Computed values

Formula; Space group; System; Method; Remark; Result; measured
Rb2Li2TeSe; P4mm, #99; -; r2SCAN+rVV10 shifted to the HSE06 gap; -; "direct-transition absorption onset at α = 1 × 10⁴ cm⁻¹ 3.24 eV; theoretical absorption threshold measured from the band-gap energy 0.10 eV; direct-transition absorption onset at α = 10 × 10⁴ cm⁻¹ 3.82 eV; absorption coefficient at 589 nm from direct transitions 0.00 per μm; ideal solar conversion efficiency of a 0.5 micron thick PV cell without phonon-assisted absorption 2.4 %"; -
orthorhombic ZrPtGe(101) on an α-GaGeTe(0001) substrate; -; -; r2SCAN+rVV10; this method failed a lab check: work of separation; work of interfacial separation 0.75 J m⁻²; -
Y2Ga2Sn; P4/mbm, #127; -; DFT-r2SCAN; -; "Im ε_inter at ħω = 3 eV 15; Im ε_inter at ħω = 5 eV 7.3"; -
Cu2Ni5; C2/m, #12; -; DFT-r2SCAN; -; cell volume per atom 11 Å³/atom; -
Cs2CN2; C2/m, #12; -; DFT-r2SCAN; -; effective mass of electrons 0.87 mₑ; -
SbSeI; P63mc; -; rev-vdW-DF2; -; cell volume per atom 33 Å³/atom; SbSeI (Pnma): volume 31.15 Å³/atom (diffraction)
FeZrTe; F-43m, #216; p-type transport; r2SCAN + SOC; The undoped crystal's own electrons and holes change the coefficient by 10 μV/K or more up to 10¹⁸ per cm³ at 900 K, and the second set's often at heavier doping and lower temperature too. Those values hang on the gap, and on giving electrons and holes the same relaxation time. r2SCAN usually makes a gap too narrow. HSE06 gives these bands a gap of 1.77 eV; "thermopower S with 1e+18 carriers/cm³ at 600 K 768 μV K⁻¹; thermopower S with 1e+19 carriers/cm³ at 600 K 570 μV K⁻¹; thermopower S with 1e+20 carriers/cm³ at 600 K 373 μV K⁻¹; thermopower S with 1e+21 carriers/cm³ at 600 K 186 μV K⁻¹"; -
CeMg2Si2; P4/mmm, #123; -; DFT-r2SCAN; -; "mean Bader basin volume V_Bader of Ce 22.7 Å^3; mean Bader basin volume V_Bader of Mg 8.0 Å^3; mean Bader basin volume V_Bader of Si 32.9 Å^3"; -
Pd2AuIn; Fm-3m, #225; -; DFT-r2SCAN; -; "CIE 1976 lightness 78; a* (CIELAB colour) 2; b* 8; CIE 1976 a,b chroma 8"; -
SrLaCuSi3; Fmmm, #69; -; DFT-r2SCAN; -; "shear modulus of elasticity 60.4 GPa; E 145 GPa; lateral contraction ratio ν 0.20; density 4.71 g/cm3; B 78.4 GPa; elastic anisotropy (universal index) 0.14"; -
Sc3Te2Se; P-3m1, #164; -; optB88-vdW; -; lowest q = 0 optical phonon frequency ν_opt (minus sign if imaginary) 97.90 cm-1; -
Zr5AgIn3; P63/mcm; -; DFT-r2SCAN; -; "Im ε_inter at ħω = 0.5 eV 50; Im ε_inter at ħω = 0.75 eV 40; Im ε_inter at ħω = 1 eV 35; Im ε_inter at ħω = 1.25 eV 26; Im ε_inter at ħω = 1.5 eV 22; Im ε_inter at ħω = 2 eV 15"; -
BaLaMn2S5; P4/mmm, #123; under biaxial strain of +0.75% in the (001) plane; DFT-r2SCAN; -; net magnetization 1.0 Bohr magnetons per atom; -
Sr2IrZn2; C2/m, #12; -; DFT-r2SCAN; -; Fermi-level DOS including spin-orbit effects 0.48 per eV per atom; -
Na2SiO3; Cmc21; -; DFT-HSE06; -; theoretical E_g (direct) 6.09 eV; -
α-Ti; -; under biaxial strain of +2.4% in the (10-10) plane; vdW-DF; -; lowest q = 0 optical phonon frequency ν_opt (minus sign if imaginary) 125.8 cm-1; -
RaN2; C2/c, #15; (010) slab, thickness t = 4.5 Å; DFT-PBEsol; -; surface formation energy 0.7 J m⁻²; -
Rb3VS4; Pnma; -; r2SCAN+rVV10; -; "band gap pressure coefficient -1.3 meV/GPa; theoretical band gap volume deformation potential 0.03 eV; theoretical logarithmic volume derivative of the minimum direct bandgap 0.03 eV; B 21.3 GPa"; -
Cd2MgSTe2; Cm, #8; -; PET-OMAD-S (machine-learned potential); -; "G_H 13.91 GPa; Young's modulus (Voigt–Reuss–Hill average) 37.70 GPa; Voigt-Reuss-Hill Poisson ratio ν_VRH 0.355; longitudinal sound speed in the polycrystalline material 3.552 km/s; v_t (polycrystal) 1.685 km/s; Debye temperature Θ_D from the average sound velocity 181.0 K"; -
RbGaBP2O8(OH); P2_1/c, #14; -; DFT-r2SCAN; -; "EFG V_zz (Rb) 2.82 ×10²¹ V/m²; η of the EFG at Rb 0.83; magnitude of the Rb quadrupole coupling constant 9.11 MHz; highest Rb NQR frequency 5.05 MHz; EFG V_zz (Ga) -2.60 ×10²¹ V/m²; η of the EFG at Ga 0.39"; -
Ba4MgSi2N6; Fddd; Mg vacancy, in the growth that favours it most; r2SCAN with HSE06 band edges; -; ΔH_f (E_F = E_VBM + E_g/2) 3.13 eV; -
AgCd2AlS4; I-42m, #121; conduction electrons; r2SCAN + SOC; -; "thermopower S with 1e+18 carriers/cm³ at room temperature -293 μV K⁻¹; thermopower S with 1e+19 carriers/cm³ at room temperature -121 μV K⁻¹; thermopower S with 1e+20 carriers/cm³ at room temperature -32 μV K⁻¹"; -
Ac2Ni2Br; R-3m, #166; -; r2SCAN+rVV10; -; "shortest Ni–Ni distance 2.40 Å; first-neighbor distance r(Ac–Ni) 3.07 Å; first-neighbor distance r(Ac–Br) 3.46 Å"; -
Sr2ClF3; P-3m1; -; r2SCAN shifted to the HSE06 gap; -; "n_o(589 nm) 1.62; index of refraction along c at a wavelength of 589 nm 1.60"; -